First-principles data

L12 Pt3Ag [Pm-3m], +2% uniaxial strain along [110]
functional: EAM (force field)
mean atomic volume: 15.1 Å³ per atom
measured: unstrained Pt3Ag (Pm-3m): volume = 14.83 Å³/atom (diffraction)

orthorhombic Ho₃Os intermetallic [Pnma], 189Os Mössbauer spectroscopy
functional: r2SCAN
Os IS (vs. 189Ir source): -2.32 mm/s

K2Cr2SnO6 [C2/m]
functional: r2SCAN+U
effective mass of holes at 3° to the a-axis: 7.0 m0
hole mass along the b-axis: 19 m0
effective mass of holes at 3° to the ab-plane normal: 27 m0

V3W4Cr [P4/mmm]
functional: r2SCAN
V 3d PDOS at E_F (states/eV/V atom): 0.53
W 5d PDOS at E_F (states/eV/W atom): 0.33
Cr 3d PDOS at E_F (states/eV/Cr atom): 0.36